Computed values

Cu$_4$Ni$_2$Sn$_3$Sb$_3$ (No. 155), +2% biaxial strain in the (11-20) plane; GGA-PBEsol (remark: without LO-TO splitting); highest phonon wavenumber at q = 0 (without LO–TO splitting) 227 cm-1
PtSSe (C2/m), +1.2% biaxial strain in the (100) plane; rVV10 (remark: without LO-TO splitting); highest phonon wavenumber at q = 0 (without LO–TO splitting) 303 cm-1
TiVO$_4$ (No. 12); r²SCAN+U (remark: without LO-TO splitting); highest phonon wavenumber at q = 0 (without LO–TO splitting) 888 cm-1
Ni$_4$VSi$_3$ (No. 35); r2SCAN meta-GGA (remark: without LO-TO splitting); highest phonon wavenumber at q = 0 (without LO–TO splitting) 409 cm-1
VCo$_2$Zn (No. 123), +1.5% shear strain between [110] and [001]; GGA-PBEsol (remark: without LO-TO splitting); highest phonon wavenumber at q = 0 (without LO–TO splitting) 293 cm-1
Ga$_2$Al$_2$B$_3$As$_7$ (No. 119); PET-OMAD-S (machine-learned potential) (remark: without LO-TO splitting); highest phonon wavenumber at q = 0 (without LO–TO splitting) 588 cm-1
Sn$_3$As$_4$ (No. 215); r²SCAN+rVV10 (remark: without LO-TO splitting); highest phonon wavenumber at q = 0 (without LO–TO splitting) 227 cm-1
CrZrF$_6$ (No. 139); r²SCAN+U (remark: has imaginary modes; without LO-TO splitting); highest phonon wavenumber at q = 0 (without LO–TO splitting) 646 cm-1
IrRh$_2$Al$_3$ (No. 123); PET-MAD-S 1.6 (machine-learned potential) (remark: without LO-TO splitting); highest phonon wavenumber at q = 0 (without LO–TO splitting) 397 cm-1
MgCdZnO$_3$ (No. 164), -3% uniaxial strain along [0001], other dimensions held; r²SCAN+D4 (remark: without LO-TO splitting); highest phonon wavenumber at q = 0 (without LO–TO splitting) 636 cm-1
VW$_2$B$_2$ (No. 127); GGA-PBEsol (remark: without LO-TO splitting); highest phonon wavenumber at q = 0 (without LO–TO splitting) 674 cm-1
SrEuPd$_4$Sn$_4$ (No. 99); SevenNet-l3i5 (machine-learned potential) (remark: without LO-TO splitting); highest phonon wavenumber at q = 0 (without LO–TO splitting) 171 cm-1
ordered CdS$_{0.2}$Te$_{0.8}$ (No. 160), -0.8% uniaxial strain along [1-100]; r2SCAN meta-GGA (remark: without LO-TO splitting); highest phonon wavenumber at q = 0 (without LO–TO splitting) 268 cm-1
MnIn2F4 (I4/mmm); r²SCAN+U (remark: has imaginary modes; without LO-TO splitting); highest phonon wavenumber at q = 0 (without LO–TO splitting) 401 cm-1
MgLiVO4 (Cmcm); vdW-DF2 (remark: without LO-TO splitting); highest phonon wavenumber at q = 0 (without LO–TO splitting) 859 cm-1
SmAlO$_3$ perovskite; PBE0 (remark: without LO-TO splitting); highest phonon wavenumber at q = 0 (without LO–TO splitting) 760 cm-1
ordered MgZn$_{0.5}$Cd$_{0.5}$PtO$_4$ (No. 44), +1% uniaxial strain along [010]; GGA-PBEsol (remark: without LO-TO splitting); highest phonon wavenumber at q = 0 (without LO–TO splitting) 664 cm-1
CrRu5Al4 (P4/mmm); SevenNet-l3i5 (machine-learned potential) (remark: without LO-TO splitting); highest phonon wavenumber at q = 0 (without LO–TO splitting) 390 cm-1
ordered Mg$_{0.5}$Cd$_{0.5}$Se (No. 115); r²SCAN+rVV10 (remark: without LO-TO splitting); highest phonon wavenumber at q = 0 (without LO–TO splitting) 287 cm-1
B$_5$N$_2$P$_2$As (No. 119); GFN1-xTB (tight binding) (remark: without LO-TO splitting); highest phonon wavenumber at q = 0 (without LO–TO splitting) 908 cm-1
AuAgF6 (R-3); HSE06 hybrid DFT (remark: without LO-TO splitting); highest phonon wavenumber at q = 0 (without LO–TO splitting) 619 cm-1
wurtzite GaAs (No. 186); GGA-PBEsol (remark: without LO-TO splitting); highest phonon wavenumber at q = 0 (without LO–TO splitting) 264 cm-1 [expt.: GaAs (P63mc): highest zone-centre phonon = 267 cm⁻¹ (nanostructure, Raman scattering at room temperature)]
TiMoC$_2$ (No. 160); r2SCAN meta-GGA (remark: without LO-TO splitting); highest phonon wavenumber at q = 0 (without LO–TO splitting) 739 cm-1
Co$_3$Al$_4$ (No. 160); MEAM (force field) (remark: doubtful: it relaxed to a cell whose proportions differ from the given one's by over 8%; without LO-TO splitting); highest phonon wavenumber at q = 0 (without LO–TO splitting) 343 cm-1
SiTe (Cm); r²SCAN+rVV10 (remark: without LO-TO splitting); highest phonon wavenumber at q = 0 (without LO–TO splitting) 488 cm-1
AuCu3-type UAl$_3$, +2.25% uniaxial strain along [001]; HSEsol (remark: not the ground state; doubtful; without LO-TO splitting); highest phonon wavenumber at q = 0 (without LO–TO splitting) 281 cm-1
BaMgBiF (No. 129); r²SCAN+rVV10 (remark: without LO-TO splitting); highest phonon wavenumber at q = 0 (without LO–TO splitting) 274 cm-1
GaAl$_2$BAs$_4$ (No. 160); GFN1-xTB (tight binding) (remark: without LO-TO splitting); highest phonon wavenumber at q = 0 (without LO–TO splitting) 565 cm-1
InV$_3$O$_9$ (No. 15); r2SCAN meta-GGA (remark: without LO-TO splitting); highest phonon wavenumber at q = 0 (without LO–TO splitting) 1034 cm-1
Mo$_2$SiP (No. 99); GGA-PBEsol (remark: without LO-TO splitting); highest phonon wavenumber at q = 0 (without LO–TO splitting) 373 cm-1
SrSiF6 (Fm-3m); GGA-PBEsol (remark: without LO-TO splitting); highest phonon wavenumber at q = 0 (without LO–TO splitting) 708 cm-1
VSTe (No. 156), on the lattice of SnSTe; r²SCAN+D3(BJ) (remark: without LO-TO splitting); highest phonon wavenumber at q = 0 (without LO–TO splitting) 248 cm-1